DFT results

* Cu2CdSi0.75Ge0.25S4 (space group Pmn21), random alloy: r²SCAN volume 19 Å³ per atom
* Ca2RhZnO6 (space group C2/m): r²SCAN volume 12 Å³ per atom
* BaTi<sub>2</sub>Nb<sub>2</sub>O<sub>6</sub> (space group P4/mmm): r2SCAN+U volume 13 Å³ per atom
* RuCo<sub>3</sub>Ni<sub>3</sub> (space group I4mm): r²SCAN volume 11 Å³ per atom
* FeRhAs4 (space group P2/m): r²SCAN volume 16 Å³ per atom
* C<sub>7</sub>H<sub>7</sub>ClO<sub>4</sub> (space group P-1): r2SCAN+D3(BJ) volume 10 Å³ per atom [expt.: volume = 10.36 Å³/atom (120 K, diffraction)]
* C<sub>5</sub>H<sub>9</sub>NO<sub>3</sub>S (space group P-1): r2SCAN+rVV10 volume 9 Å³ per atom [expt.: volume = 10.39 Å³/atom (293 K, diffraction)]
* Li<sub>2</sub>BaTiO<sub>4</sub> (space group I-42m): sX-LDA volume 12 Å³ per atom
* ZrW2N4 (space group P-3m1): r²SCAN volume 12 Å³ per atom
* FeNi2Si3 (space group Pnma): r²SCAN volume 12 Å³ per atom
* Ga<sub>3</sub>Cm(BO<sub>3</sub>)<sub>4</sub> (space group R32): r²SCAN volume 10 Å³ per atom
* Ru<sub>6</sub>Pt (space group R-3m): SevenNet-l3i5 (machine-learned potential) volume 14 Å³ per atom
* Ba16CuGe15Si16 (space group R3): r²SCAN volume 26 Å³ per atom
* Ba<sub>3</sub>MoO<sub>6</sub> (space group C2/m): r²SCAN volume 17 Å³ per atom
* RbHI<sub>2</sub> (space group I4/mcm): SevenNet-0 (machine-learned potential) volume 43 Å³ per atom
* gallium(II) sulfide (GaS) (space group R-3m), at 4 GPa: MACE-MPA-0+D3(BJ) (machine-learned potential) volume 20 Å³ per atom [expt.: GaS (P63/mmc) at ambient pressure: volume = 21.57 Å³/atom (diffraction)]
* Pb<sub>2</sub>VO<sub>4</sub> (space group I4/mmm): r²SCAN volume 14 Å³ per atom
* Cs<sub>2</sub>Cd<sub>3</sub>ScF<sub>12</sub> (space group R-3m): r²SCAN volume 19 Å³ per atom
* CsRbNaSb (space group P-3m1): r2SCAN+rVV10 volume 42 Å³ per atom
* FeCo2Cu (space group P4/nmm): r²SCAN volume 11 Å³ per atom
* K<sub>2</sub>NpF<sub>6</sub> (space group Immm): r2SCAN+U volume 17 Å³ per atom
* Zr<sub>2</sub>GeSi (space group P2<sub>1</sub>/m): r²SCAN volume 18 Å³ per atom
* W7Ge3 (space group P42/m): r²SCAN volume 15 Å³ per atom
* CoCu (space group P-3m1), at 5 GPa: PET-OMat-S (machine-learned potential) volume 11 Å³ per atom
* hP16-tungsten triboride (space group P6<sub>3</sub>/mmc): r²SCAN volume 9 Å³ per atom
* SrY2Se2S2 (space group P2), 2 + 2 superlattice: GGA-PBEsol volume 28 Å³ per atom
* La<sub>4</sub>YTi<sub>4</sub>N<sub>10</sub> (space group C2/m): r²SCAN volume 15 Å³ per atom
* C12H16N2O2S (space group P-1): r2SCAN+rVV10 volume 9 Å³ per atom
* spinel manganese thiochromite: BEEF-vdW volume 19 Å³ per atom [expt.: volume = 18.45 Å³/atom (diffraction)]
* Sc<sub>2</sub>Fe<sub>3</sub>Ga<sub>4</sub> (space group Fmmm): r²SCAN volume 15 Å³ per atom
* W<sub>2</sub>V<sub>2</sub>CN<sub>3</sub> (space group Cmmm): GGA-PBEsol volume 9 Å³ per atom
* MgSnGe<sub>2</sub>Cl<sub>8</sub> (space group P-1): r2SCAN+rVV10 volume 26 Å³ per atom